formula & symmetry & case & method & result & measured \\
\hline
Ge3O9TaTl & P-6c2 & for T = 300 K & r²SCAN & lattice thermal conductivity within one 100 nm grain (a) 0.73 W/(m K); lattice thermal conductivity within one 100 nm grain (b) 0.73 W/(m K) & - \\
ordered WSe0.5S1.5 & Pm & Nb atom occupying a W lattice site, crystallographic site 1a located at 0, 0, 0 & HSE06 & transition level above valence band (0/-1) 0.10 eV; transition level below conduction band (0/-1) 1.44 eV & - \\
O7Si2SrTi & Cmcm & - & r²SCAN & electronic permittivity 3.08; ionic permittivity 6.51; refractive index 1.76; birefringence 0.038; reflectance below the gap 0.075; electronic polarisability 13.4 Å³ per formula unit & - \\
α2-GaTi3 & - & - & PBEsol & volume 15.7 Å³ per atom & volume = 16.54 Å³/atom (diffraction) \\
Ga4O9V2 & P-3c1 & - & r2SCAN+U & volume 9.9 Å³ per atom & - \\
monoclinic InSe & C2/m & Sb atom occupying a Se lattice site & DD-RSH-CAM & transition level above valence band (+3/+1) 0.14 eV; transition level below conduction band (+3/+1) 1.54 eV; transition level above valence band (+1/-1) 0.42 eV; transition level below conduction band (+1/-1) 1.25 eV & - \\
La2O2Te & I4/mmm & - & BLYP & volume 23.8 Å³ per atom & volume = 22.13 Å³/atom (diffraction) \\
CuMgSb & Pnma & - & PBEsol & density of states within about 0.4 eV of the Fermi level 0.148 states/eV per atom & - \\
HgNa2O2 & I4/mmm & - & r²SCAN & field gradient Vzz (Na) 1.43 ×10²¹ V/m²; field gradient's asymmetry (Na) 0.00; quadrupole coupling size (Na) 3.58 MHz; highest NQR line (Na) 1.79 MHz; field gradient Vzz (O) 14.5 ×10²¹ V/m²; field gradient's asymmetry (O) 0.00 & - \\
Cu2S4SiZn & Pmn21 & Cu 2p3/2 photoelectron line & HSE06 & binding energy from the valence band top 929.58 eV & - \\
Al4HfNi15 & P4/mmm & - & r²SCAN & elastic constant (C11) 286 GPa; elastic constant (C12) 154 GPa; elastic constant (C13) 165 GPa; elastic constant (C33) 270 GPa; elastic constant (C44) 145 GPa; elastic constant (C66) 138 GPa & - \\
SrCu3Ga2 & P6/mmm & - & r²SCAN & interband ε2 (3 eV) 9.1; interband ε2 (5 eV) 5.8 & - \\
Ca2MnO6Ta & P21/m & - & HSE06 & electronic permittivity 4.52; refractive index 2.13; birefringence 0.159; reflectance below the gap 0.130; electronic polarisability 15.2 Å³ per formula unit & - \\
B2S4Sr & P21/c & - & r²SCAN & bulk modulus 51 GPa & - \\
ordered Mg0.75Zn0.25Pt & I4/mmm & - & r²SCAN & states at Fermi level with spin-orbit coupling 0.21 per eV per atom; cohesive energy with spin-orbit coupling 4.21 eV/atom & - \\
HfAgAu2 & Pmmn & - & r²SCAN & elastic constant (C44) 60.6 GPa; elastic constant (C55) 29.1 GPa; elastic constant (C66) 49.4 GPa & - \\